DFT results

* CdTm2S4 (Fd-3m): r²SCAN ratio of bulk modulus to shear modulus 2.79, longitudinal sound velocity 4.35 km/s, v_t 2.14 km/s, v_m 2.40 km/s, Debye temperature T_D 246 K, κ_min 0.57 W/(m K)
* V2TaC (P6_3/mmc): GGA-PBEsol lowest zone-center optical phonon frequency (negative if imaginary) -62.63 cm^-1
* ordered Sr0.5Ca0.5TiN2 (P4mm): r²SCAN m_e* (DOS) 1.1 m0, conduction-band effective DOS at 300 K 2.9e+19 cm⁻³, energy difference between the first and second conduction bands 1.70 eV, effective mass of holes 0.58 m0, density-of-states mass m_d* for holes 1.4 m0, effective valence band density of states (300 K) 4e+19 cm⁻³
* film of PtAl(111) [P2_13] on BAs(111)B [F-43m], fit 3: r2SCAN+rVV10 shortest interatomic distance across the interface 2.14 Å
* Au3Ge2(010) slab (P-1), 10.5 Å slab: HSE N(E) within ~0.2 eV of E_F 0.344 states/eV per atom
* chalcopyrite BeCN2 (I-42d): derived from diffusion Monte Carlo on cohesion (with LDA's fixed nodes) and from the RPA on formation and cohesion (on r2SCAN's orbitals) RPA underestimation of the cohesive energy 0.23 eV per atom
* ZnRuZrHf (I4/mmm): GGA-PBEsol lowest zone-center optical phonon frequency (negative if imaginary) 93.49 cm^-1
* MgSiAs2(110) [I-42d]/ZnSnP2(110) [I-42d] stack: r2SCAN+rVV10 (remark: this method missed its lab check) valence band discontinuity ΔE_v (positive if higher in MgSiAs2) -0.30 eV, conduction band discontinuity ΔE_c (positive if higher in MgSiAs2) -0.14 eV
* Sr8P5F (I-4): r2SCAN + SOC 900 K thermoelectric power (TEP) without doping -357 μV K⁻¹
* LaCoIn5 (P4/mmm): MACE-MPA-0 (machine-learned potential) average volume per atom 23.9 Å^3/atom
* Cu2LuMg (Fm-3m): GGA-PBEsol N(E) within ~0.2 eV of E_F 0.682 states/eV per atom, average v_F 5.401 10⁵ m/s, Voigt–Reuss–Hill shear modulus 31.89 GPa, Hill Young's modulus E_H 84.85 GPa, c11 115.9 GPa, c12 66.94 GPa
* InLa4Te3(100) slab (I4/mmm), 9.6 Å slab: r2SCAN+SOC N(E) within ~0.2 eV of E_F 0.468 states/eV per atom
* Ge2TaSe4 (P1): r2SCAN+rVV10 average volume per atom 22.8 Å^3/atom
* Ca4Al2Si2O11 (C2), at 600 K: r²SCAN lattice thermal conductivity along the a axis 2.6 W/(m K), b-direction phonon thermal conductivity k_ph 2.2 W/(m K), lattice part of the thermal conductivity along c 2.5 W/(m K)
* YPt5Si (P4/mmm), (111) surface: r²SCAN specific surface energy 1.87 J/m²
* Ga2Ni2Ti (Pmmn): r²SCAN Ti 3d projected DOS at the Fermi level (states/eV per Ti atom) 0.70, Ni 3d projected DOS at the Fermi level (states/eV per Ni atom) 0.39, Ga 4s projected DOS at the Fermi level (states/eV per Ga atom) 0.019, Ga 4p projected DOS at the Fermi level (states/eV per Ga atom) 0.21
* Pd4Ga3Si (R3): r²SCAN lightness (L*) 81, a* -3, CIE 1976 b* coordinate 6, C* (CIELAB color) 7
* Au2ReTa2(001) slab (I4/mmm): r2SCAN+rVV10 vacuum work function 5.27 eV
* Eu2CaSbO6 (P2_1/c), 121Sb Mössbauer spectrum: r²SCAN antimony isomer shift referenced to InSb 8.17 mm/s, Sb quadrupole coupling constant 0.93 mm/s, principal component of the electric field gradient at the antimony site -2.12 ×10²¹ V/m², η_Q(Sb) 0.69
* IrRb2CsO4 (I-4m2): HSE maximum site-projected spin moment 0.974 μB
* PtNiCo2 (I-4m2): r²SCAN η_Q(Ni) 0.00
* Eu3Cu2Zn2P4 (P-3m1), 151Eu Mössbauer spectrum: r²SCAN average isomer shift relative to EuF3 -9.2 mm/s
* ordered Hg0.25Zn0.75Se (Pmn2_1): r2SCAN+rVV10 bulk modulus K 64 GPa
* hexagonal Gd2O3 (P-3m1): r²SCAN average volume per atom 14.2 Å^3/atom [lab value: Gd2O3 (Ia-3): volume 15.80 Å³/atom (293 K, diffraction)]